{"formula": "AlGa2NP2", "sg": "I-4m2", "case": "-3% uniaxial strain along [001]", "xc": "GGA-PBEsol", "remark": "without LO-TO splitting", "top optical phonon [cm⁻¹]": 508}
{"formula": "Cu5Co", "sg": "P4/mmm", "case": "+2.25% uniaxial strain along [001]", "xc": "GGA-PBEsol", "remark": "without LO-TO splitting", "top optical phonon [cm⁻¹]": 261}
{"formula": "GaHg2LiTe4", "sg": "I-42m", "xc": "MACE-MPA-0 (machine-learned potential)", "remark": "without LO-TO splitting", "top optical phonon [cm⁻¹]": 267}
{"formula": "AlGa2N2As", "sg": "P3m1", "xc": "HSE", "remark": "without LO-TO splitting", "top optical phonon [cm⁻¹]": 647}
{"formula": "AuYTe2", "sg": "Ima2", "xc": "r²SCAN+rVV10", "remark": "without LO-TO splitting", "top optical phonon [cm⁻¹]": 177}
{"formula": "germanium(II) selenide", "sg": "Cmcm", "case": "on the lattice of GeTe", "measured": "unstrained GeSe (gamma, hexagonal layered, P63mc): highest zone-centre phonon 269 cm⁻¹ (Raman spectroscopy)", "xc": "vdW-DF-C09", "remark": "doubtful: it relaxed to a cell whose proportions differ from the given one's by over 8%; without LO-TO splitting", "top optical phonon [cm⁻¹]": 260}
{"formula": "Ti4AlN3", "sg": "P63/mmc", "measured": "highest zone-centre phonon 592 cm⁻¹ (300 K, Raman scattering)", "xc": "BEEF-vdW", "remark": "without LO-TO splitting", "top optical phonon [cm⁻¹]": 591}
{"formula": "InV3", "sg": "P4/mmm", "xc": "vdW-DF2", "remark": "without LO-TO splitting", "top optical phonon [cm⁻¹]": 269}
{"formula": "Rh6ZnGaSn4", "sg": "P6/mmm", "xc": "HSE", "remark": "without LO-TO splitting", "top optical phonon [cm⁻¹]": 301}
{"formula": "AgCo2Zr2", "sg": "Immm", "xc": "r²SCAN", "remark": "without LO-TO splitting", "top optical phonon [cm⁻¹]": 305}
{"formula": "MnNi5", "sg": "Cmmm", "xc": "PET-OMat-S (machine-learned potential)", "remark": "without LO-TO splitting", "top optical phonon [cm⁻¹]": 282}
{"formula": "Pd2SrGeP", "sg": "I4mm", "xc": "r²SCAN", "remark": "without LO-TO splitting", "top optical phonon [cm⁻¹]": 256}
{"formula": "half-Heusler ZrNiGe", "sg": "F-43m", "xc": "PET-OMat-S (machine-learned potential)", "remark": "without LO-TO splitting", "top optical phonon [cm⁻¹]": 245}
{"formula": "HgAu2SiTe4", "sg": "I-42m", "xc": "MACE-MPA-0 (machine-learned potential)", "remark": "without LO-TO splitting", "top optical phonon [cm⁻¹]": 271}
{"formula": "V3Mn2Ca3O12", "sg": "Ia-3d", "xc": "r²SCAN+U", "remark": "has imaginary modes; without LO-TO splitting", "top optical phonon [cm⁻¹]": 854}
{"formula": "Sn2PdBa", "sg": "C2/c", "xc": "PET-MAD-S 1.6 (machine-learned potential)", "remark": "without LO-TO splitting", "top optical phonon [cm⁻¹]": 170}